{"formula": "Ba2PtInO6", "sg": "Fm-3m", "xc": "DFT-r2SCAN", "magnetic transition temperature from mean-field theory (MFT) [K]": 199, "Curie–Weiss temperature [K]": 199, "total magnon bandwidth W_mag [meV]": 136}
{"formula": "Sn2P2S6", "sg": "R-3", "case": "n-type carriers", "xc": "r²SCAN with spin–orbit coupling", "(PF/τ)_max (300 K) [×10¹⁰ W/(m K² s)]": 20, "(PF/τ)_max (600 K) [×10¹⁰ W/(m K² s)]": 41, "(PF/τ)_max (900 K) [×10¹⁰ W/(m K² s)]": 55}
{"formula": "FeCo4Ga", "sg": "C2/m", "xc": "MACE-MPA-0 (machine-learned potential)", "G_Hill [GPa]": 60.85, "VRH Young's modulus [GPa]": 164.7, "Voigt-Reuss-Hill Poisson ratio ν_VRH": 0.354, "longitudinal wave speed c_L in a polycrystal [km/s]": 5.597, "S-wave velocity of the polycrystalline material [km/s]": 2.664, "θ_D from the mean sound velocity [K]": 393.4}
{"formula": "YCu2F8", "sg": "I422", "xc": "DFT-r2SCAN", "ratio of absorption cross-section to particle volume for a small sphere suspended in water at wavelengths of 400 to 700 nm [μm²/μm³]": 2.7, "ratio of absorption cross-section to particle volume for a small sphere suspended in water at wavelengths of 700 to 1350 nm [μm²/μm³]": 1.1}
{"formula": "Y3Ni2Cu9", "sg": "Immm", "xc": "DFT-r2SCAN", "shear modulus G [GPa]": 40, "Young's modulus (Y) [GPa]": 108}
{"formula": "CaMg14Ti", "sg": "P-6m2", "xc": "DFT-r2SCAN", "mean Bader charge on calcium atoms [e]": 1.14, "mean Bader charge on magnesium atoms [e]": 0.24}
{"formula": "YMnB", "sg": "P4/nmm", "xc": "r²SCAN+rVV10", "remark": "metallic, and in good metals electrons carry most of the heat", "B/G ratio": 1.46, "longitudinal speed of sound [km/s]": 5.43, "transverse acoustic velocity [km/s]": 3.25, "average speed of sound [km/s]": 3.60, "Θ_D [K]": 420, "minimum lattice thermal conductivity [W m⁻¹ K⁻¹]": 1.0}
{"formula": "Sr2Ta2O7", "sg": "Cmcm", "xc": "DFT-r2SCAN", "c-axis hole mass m_h,c [m_e]": 1.3, "hole effective mass along the b axis [m_e]": 3.5, "hole mass along the a-axis [m_e]": 36}
{"formula": "ScPd2Zn2", "sg": "C2/m", "xc": "DFT-r2SCAN", "intraband plasma frequency [eV]": 4.52, "rms Fermi velocity ⟨v_F²⟩^(1/2) [×10⁵ m/s]": 5.77, "ρ·λ [×10⁻¹⁶ Ω m²]": 15.1, "lowest Drude plasma frequency [eV]": 3.96, "maximum plasma frequency [eV]": 4.95, "ρλ along the most favorable axis [×10⁻¹⁶ Ω m²]": 13.2}
{"formula": "Pd2PtCu4", "sg": "P-1", "xc": "DFT-r2SCAN", "calculated density [g cm⁻³]": 12.05, "ΔE vs. competing phases [meV per atom]": 9, "cohesive energy per atom [eV/atom]": 4.34, "N(E_F) [per eV per atom]": 0.30}
{"formula": "CaAs2P", "sg": "P-1", "xc": "DFT-r2SCAN", "magnetization M [Bohr magnetons per atom]": 0.00}
{"formula": "LiMgVO4", "sg": "Cmcm", "xc": "r²SCAN+rVV10", "bulk elastic modulus [GPa]": 108}
{"formula": "CsTmCdTe3", "sg": "Cmcm", "xc": "revPBE", "formation energy [eV/atom]": -1.09}
{"formula": "HfSSe/WS2 bilayer", "xc": "HSE06 with r²SCAN's spin-orbit shift", "calculated energy gap of WS2 [eV]": 2.044, "calculated energy gap of HfSSe [eV]": 1.411}
{"formula": "ZnTiF6", "sg": "R-3", "case": "S-for-F substitution (SF)", "xc": "DFT-HSE06", "remark": "further charges may be stable", "transition level ε(3+/+) measured from the VBM [eV]": 3.12, "transition level ε(3+/+) measured down from the CBM [eV]": 3.42, "transition level ε(+/0) measured from the VBM [eV]": 3.72, "transition level ε(+/0) measured down from the CBM [eV]": 2.83, "transition level ε(0/-) measured from the VBM [eV]": 4.67, "transition level ε(0/-) measured down from the CBM [eV]": 1.87}
{"formula": "WOCl4", "sg": "I4", "xc": "DFT-r2SCAN", "calculated E_gap [eV]": 2.15}
{"formula": "BSe", "sg": "R3m", "xc": "r²SCAN+rVV10", "barrier height for polarisation switching, upper bound [meV per atom]": 404, "polar double-well depth (upper bound) [meV per atom]": -18.2, "energy difference ΔE (non-polar reference minus polar structure) [meV per atom]": -18.2}
{"formula": "orthorhombic MgSiN2", "sg": "Pna2_1", "case": "neutral N vacancy (VN), site 4a at 0.05 0.6 0.36, N-rich", "xc": "DFT-r2SCAN", "defect formation enthalpy ΔH_f [eV]": 5.76}
{"formula": "Ba4ZnNb3O12", "sg": "Im-3m", "xc": "DFT-r2SCAN", "unscreened free-carrier plasma energy ħω_p [eV]": 1.60, "lowest-energy plasmon [eV]": 0.76, "optical transparency window width ΔE above the plasmon [eV]": 0.47, "total solar absorptance of an opaque surface [%]": 84, "T_vis of a 10 nm film [%]": 95, "average interband ε₂ between 800 and 2500 nm": 0.49}
{"formula": "YAl2", "sg": "Fd-3m", "xc": "BEEF-vdW, with its ensemble's spread", "formation energy [eV/atom]": -0.55, "expt.": "formation enthalpy = -160 kJ/mol, or -0.554 eV per atom (at 298 K, by high-temperature Calvet calorimetry)"}
{"formula": "K8SnP4", "sg": "Fd-3m", "case": "119Sn Mössbauer parameters", "xc": "r²SCAN+rVV10", "Sn isomer shift δ (vs. CaSnO3 or SnO2) [mm/s]": 1.67, "tin quadrupole splitting Δ [mm/s]": 0.00}
{"formula": "Cs2ZnI3Cl", "sg": "Immm", "xc": "r²SCAN+D4", "atomic volume [Å³/atom]": 40.3}
{"formula": "CaAgTeF", "sg": "P4/nmm", "xc": "DFT-r2SCAN", "formation energy [eV/atom]": -2.08}
{"formula": "chalcopyrite MgSnAs2", "xc": "DFT-r2SCAN", "atomic volume [Å³/atom]": 27.6}
{"formula": "Hf2ZrN4", "sg": "Cmcm", "xc": "DFT-HSE06", "calculated smallest direct band-gap energy E_g,dir [eV]": 0.97}
{"formula": "YbAs2O6", "sg": "P-31m", "xc": "DFT-r2SCAN", "number of electrons in occupied 4p states per As atom": 1.2, "occupied As 4p band center relative to the Fermi level [eV]": -9.51, "number of electrons in occupied 2p states per O atom": 4.6, "occupied O 2p band center relative to the Fermi level [eV]": -6.70}
{"formula": "MgCdSnCl6", "sg": "P-31c", "xc": "r²SCAN+rVV10", "ΔE_hull [meV per atom]": 31, "cohesive energy per atom [eV/atom]": 3.20, "calculated density [g cm⁻³]": 3.41, "formation energy with SOC [eV/atom]": -1.589}
{"formula": "Sr2Nb2O7", "sg": "Fd-3m", "xc": "DFT-r2SCAN", "formation energy [eV/atom]": -3.13}
{"formula": "2H-SnS2", "xc": "r²SCAN+D3(BJ)", "lowest zone-center optical phonon frequency (negative if imaginary) [1/cm]": 209.0, "lattice thermal conductivity at 300 K, averaged over x, y and z [W m⁻¹ K⁻¹]": 11.66, "lattice thermal conductivity perpendicular to the c axis at 300 K [W m⁻¹ K⁻¹]": 16.34, "isotropic average of the lattice thermal conductivity tensor at 300 K in the absence of isotopic disorder [W m⁻¹ K⁻¹]": 11.91, "expt.": "SnS2 (P-3m1): thermal conductivity = 3.45 W/(m K) (nanostructure, 16 nm, in the basal plane, 295 K, microfabricated thermoelectric measurement platform)"}
{"formula": "Nb2Ru2In", "sg": "Cmcm", "xc": "DFT-r2SCAN", "product of resistivity and electron mean free path along the least favourable axis [×10⁻¹⁶ Ω m²]": 87.9}
{"formula": "HfRuIrAl", "sg": "F-43m", "case": "positive charge carriers (holes)", "xc": "HSE06 with spin–orbit coupling", "(PF/τ)_max (300 K) [×10¹⁰ W/(m K² s)]": 3.9, "(PF/τ)_max (600 K) [×10¹⁰ W/(m K² s)]": 12, "(PF/τ)_max (900 K) [×10¹⁰ W/(m K² s)]": 28}
{"formula": "LiBi4Nb3O14", "sg": "C2/c", "xc": "DFT-HSE06", "calculated E_gap [eV]": 3.99, "expt.": "band gap = 3.0 eV"}